Computed values

ZnMgO$_2$ (No. 123), +2.4% biaxial strain in the (001) plane; PBEsol; longitudinal acoustic velocity (polycrystalline average): 7.210 km/s; polycrystalline shear wave velocity: 4.108 km/s; θ$_D$ from elastic constants: 634.9 K
Pb2Si (Fm-3m); PET-OMAD-S (machine-learned potential); longitudinal acoustic velocity (polycrystalline average): 2.423 km/s; polycrystalline shear wave velocity: 0.797 km/s; θ$_D$ from elastic constants: 88.52 K
α-Zr$_2$N$_2$S, +2% biaxial strain in the (0001) plane; PBEsol; longitudinal acoustic velocity (polycrystalline average): 6.827 km/s; polycrystalline shear wave velocity: 3.815 km/s; θ$_D$ from elastic constants: 517.5 K
InAl$_3$P$_4$ (No. 215); PBEsol; longitudinal acoustic velocity (polycrystalline average): 6.674 km/s; polycrystalline shear wave velocity: 3.676 km/s; θ$_D$ from elastic constants: 438.6 K
L12 LaTl3 (Pm-3m); PET-OMAD-S (machine-learned potential); longitudinal acoustic velocity (polycrystalline average): 2.544 km/s; polycrystalline shear wave velocity: 1.298 km/s; θ$_D$ from elastic constants: 143.0 K
Nb$_3$Sb (No. 223); PBEsol; longitudinal acoustic velocity (polycrystalline average): 5.753 km/s; polycrystalline shear wave velocity: 3.103 km/s; θ$_D$ from elastic constants: 393.9 K [measured: Debye temperature = 345 K (by calorimetry)]
NiW$_3$ (No. 221); PET-OMat-S (machine-learned potential); longitudinal acoustic velocity (polycrystalline average): 4.638 km/s; polycrystalline shear wave velocity: 1.923 km/s; θ$_D$ from elastic constants: 263.4 K
ZnMg$_2$O$_3$ (No. 139), +1.5% biaxial strain in the (001) plane; PBEsol; longitudinal acoustic velocity (polycrystalline average): 7.841 km/s; polycrystalline shear wave velocity: 4.602 km/s; θ$_D$ from elastic constants: 713.1 K
Au$_2$PtSc$_3$ (No. 164); PBEsol; longitudinal acoustic velocity (polycrystalline average): 4.105 km/s; polycrystalline shear wave velocity: 1.955 km/s; θ$_D$ from elastic constants: 248.1 K
Zn4Te3Se (P-43m); PBEsol; longitudinal acoustic velocity (polycrystalline average): 3.898 km/s; polycrystalline shear wave velocity: 2.086 km/s; θ$_D$ from elastic constants: 232.6 K
cubic SnTe; PBEsol; longitudinal acoustic velocity (polycrystalline average): 3.668 km/s; polycrystalline shear wave velocity: 2.154 km/s; θ$_D$ from elastic constants: 226.1 K [measured: longitudinal speed of sound = 3005 m/s, or 3.005 km/s, transverse speed of sound = 1750 m/s (ultrasonic pulse echo), Debye temperature = 132 K (cubic)]
Ag (No. 225), at 6 GPa; PET-OMAD-S (machine-learned potential); longitudinal acoustic velocity (polycrystalline average): 4.229 km/s; polycrystalline shear wave velocity: 2.066 km/s; θ$_D$ from elastic constants: 274.9 K [measured: Ag (Fm-3m) at ambient pressure: longitudinal speed of sound = 3704 m/s (293 K), transverse speed of sound = 1.61 km/s (isotropic); Ag (fcc, Fm-3m) at ambient pressure: Debye temperature = 220 K]
Ag$_2$PtIr (No. 123); PBEsol; longitudinal acoustic velocity (polycrystalline average): 4.093 km/s; polycrystalline shear wave velocity: 1.761 km/s; θ$_D$ from elastic constants: 237.6 K
fcc Pt; MACE-MPA-0 (machine-learned potential); longitudinal acoustic velocity (polycrystalline average): 3.913 km/s; polycrystalline shear wave velocity: 1.543 km/s; θ$_D$ from elastic constants: 207.9 K [measured: longitudinal speed of sound = 4.15 km/s, transverse speed of sound = 1730 m/s (293 K), Debye temperature = 230 K (fcc)]
BN (F-43m); PBEsol; longitudinal acoustic velocity (polycrystalline average): 16.04 km/s; polycrystalline shear wave velocity: 10.52 km/s; θ$_D$ from elastic constants: 1902 K [measured: longitudinal speed of sound = 16000 m/s (zinc blende, orientational average, inelastic X-ray scattering), transverse speed of sound = 10780 m/s (zinc blende, average calculated from measured elastic moduli), Debye temperature = 1700 K (zincblende, derived from infrared spectrum, infrared spectroscopy)]
rock-salt AgBr; PET-OMAD-S (machine-learned potential); longitudinal acoustic velocity (polycrystalline average): 3.044 km/s; polycrystalline shear wave velocity: 1.172 km/s; θ$_D$ from elastic constants: 139.4 K [measured: longitudinal speed of sound = 3.06 km/s (low temperature, LA phonon velocity near zone centre), Debye temperature = 137 K (NaCl type, from elastic constants)]
NiCoSi$_4$ (No. 123); PBEsol; longitudinal acoustic velocity (polycrystalline average): 7.644 km/s; polycrystalline shear wave velocity: 4.059 km/s; θ$_D$ from elastic constants: 579.7 K
B2 IrAl (Pm-3m); PBEsol; longitudinal acoustic velocity (polycrystalline average): 5.308 km/s; polycrystalline shear wave velocity: 2.716 km/s; θ$_D$ from elastic constants: 381.6 K
face-centered cubic Al, at 2.5 GPa; PET-OMAD-S (machine-learned potential); longitudinal acoustic velocity (polycrystalline average): 7.067 km/s; polycrystalline shear wave velocity: 3.801 km/s; θ$_D$ from elastic constants: 504.6 K [measured: Al (Fm-3m) at ambient pressure: longitudinal speed of sound = 6300 m/s (typical value), transverse speed of sound = 3.111 km/s (298 K, quasi-isotropic), Debye temperature = 395 K (approximate value)]
InTe (Fm-3m); PET-OMAD-S (machine-learned potential); longitudinal acoustic velocity (polycrystalline average): 3.132 km/s; polycrystalline shear wave velocity: 1.567 km/s; θ$_D$ from elastic constants: 170.3 K [measured: InTe (I4/mcm): Debye temperature = 169 K (single crystal, calorimetric, T^3 term of the specific heat)]
GaIn$_3$AlP$_3$As$_2$ (No. 6); MACE-MPA-0 (machine-learned potential); longitudinal acoustic velocity (polycrystalline average): 4.826 km/s; polycrystalline shear wave velocity: 2.524 km/s; θ$_D$ from elastic constants: 286.0 K
NaH (No. 225); PBEsol; longitudinal acoustic velocity (polycrystalline average): 5.951 km/s; polycrystalline shear wave velocity: 3.752 km/s; θ$_D$ from elastic constants: 513.2 K
rock-salt TaC (No. 225), at 2 GPa; PET-OMAD-S (machine-learned potential); longitudinal acoustic velocity (polycrystalline average): 5.981 km/s; polycrystalline shear wave velocity: 3.279 km/s; θ$_D$ from elastic constants: 491.3 K [measured: TaC (NaCl type, Fm-3m) at ambient pressure: Debye temperature = 459 K (298 K, diffraction, X-ray Debye-Waller factors)]
sphalerite ZnSe; PBEsol; longitudinal acoustic velocity (polycrystalline average): 4.418 km/s; polycrystalline shear wave velocity: 2.332 km/s; θ$_D$ from elastic constants: 275.4 K [measured: longitudinal speed of sound = 4.37 km/s, transverse speed of sound = 2.46 km/s, Debye temperature = 271 K (calorimetric, low-temperature heat capacity)]